Ca3 Mo2 O7 (#139), keeping the Ca3Mn2O7 lattice by PBEsol+DMFT → Sommerfeld parameter γ 20.74 mJ/(mol K²)
vanadium pentasulfide (V2S5) (#11) by PBEsol+DMFT → Sommerfeld parameter γ 1.351 mJ/(mol K²)
As2 Bi4 S3 (#164) by PET-MAD, harmonic, on a structure that the potential relaxed and DFT didn't → ω_upper/ω_lower of the lowest phonon gap (MLIP, 1 if none) 1, zero-point energy from a machine-learned potential 23.0 meV/atom, vibrational entropy at 298 K by a learned potential 387.0 J/(mol K)
Ir1 Rh5 V6 (#12) by r²SCAN → energy above the convex hull 26 meV/atom, cohesive energy of the solid 5.65 eV atom⁻¹, D(EF) 0.51 per eV per atom, unenhanced Sommerfeld coefficient γ 14.5 mJ/(mol K²), ρ 10.32 g/cc, ΔHf (incl. SOC) -0.450 eV atom⁻¹
C2 Se1 Sn1 Ti4 (#187), at 5 GPa by PBEsol+DMFT → Sommerfeld parameter γ 8.704 mJ/(mol K²)
Bi1 Ca2 Ge2 (#127) by r2SCAN+rVV10 → energy above the convex hull 50 meV/atom, cohesive energy of the solid 3.69 eV atom⁻¹, D(EF) 0.20 per eV per atom, unenhanced Sommerfeld coefficient γ 2.35 mJ/(mol K²), ρ 5.68 g/cc, ΔHf (incl. SOC) -0.660 eV atom⁻¹
Mn(C4H4N2)2(SeCN)2 (#12) by r2SCAN+rVV10 → vibrational entropy at 50 K 68 J/(mol K), vibrational entropy at 100 K 157 J/(mol K), vibrational entropy at 200 K 297 J/(mol K), vibrational entropy at 298 K 405 J/(mol K), vibrational entropy at 600 K 672 J/(mol K), vibrational entropy at 1000 K 929 J/(mol K)
O8 Sr3 Ta2 (#15) by r²SCAN → vibrational entropy at 50 K 22 J/(mol K), vibrational entropy at 100 K 78 J/(mol K), vibrational entropy at 200 K 191 J/(mol K), vibrational entropy at 298 K 285 J/(mol K), vibrational entropy at 600 K 482 J/(mol K), vibrational entropy at 1000 K 641 J/(mol K)
Rh1 Sn1 Zn1 (#216), keeping the AgZnSn lattice by PBEsol+DMFT → Sommerfeld parameter γ 4.305 mJ/(mol K²)
alpha-magnesium sulfate (MgSO4) by r²SCAN → frequency of the lowest Γ-point optical mode (negative values denote imaginary frequencies) 156.9 cm^-1, directionally averaged linear coefficient of thermal expansion (CTE) at 300 K 11.98 10⁻⁶/K, mode-averaged Grüneisen parameter at T = 300 K 1.114, Cp(300 K) 95.40 J/(mol K), entropy at 298.15 K 85.44 J/(mol K); vs experiment: linear thermal expansion coefficient = 12.5 10⁻⁶/K (300 K, neutron powder diffraction); MgSO4 (orthorhombic): standard entropy = 91.6 J/(mol K) (298 K); MgSO4 (phase not stated): heat capacity = 96.27 J/(mol K) (298 K)
Al4 Ni1 Pt3 (#123) by PBEsol+DMFT → Sommerfeld parameter γ 6.664 mJ/(mol K²)
Al2 Co3 Mg1 (#123) by PBEsol+DMFT → Sommerfeld parameter γ 7.032 mJ/(mol K²)